{"compound": "VSb3P6O24", "space_group": "P1", "method": "r2SCAN+U", "formation energy [eV/atom]": -2.22}
{"compound": "K2V3O8", "space_group": "P4bm", "method": "r²SCAN", "formation energy [eV/atom]": -2.59}
{"compound": "ordered In0.5Al1.5S0.5Te2.5", "space_group": "Cm", "method": "r2SCAN+rVV10", "formation energy [eV/atom]": -0.56}
{"compound": "IrYLaO6", "space_group": "P-31c", "method": "r²SCAN", "formation energy [eV/atom]": -2.43}
{"compound": "CsHoZnTe3", "space_group": "Cmcm", "method": "optB88-vdW", "formation energy [eV/atom]": -1.15}
{"compound": "Ga2Cu4HfSc", "space_group": "P4/mmm", "method": "rMS-RPBEl", "remark": "doubtful: it includes the strain energy of another functional's geometry", "formation energy [eV/atom]": -0.16}
{"compound": "Cu3AsS4", "space_group": "P-43m", "method": "GGA-PBEsol", "formation energy [eV/atom]": -0.24, "observed": "Cu3AsS4 (Pmn21): formation enthalpy = -172.2 kJ/mol, or -0.2231 eV/atom (powder, 298 K, EMF)"}
{"compound": "LaSiBO5", "space_group": "P31", "method": "r²SCAN", "formation energy [eV/atom]": -3.25}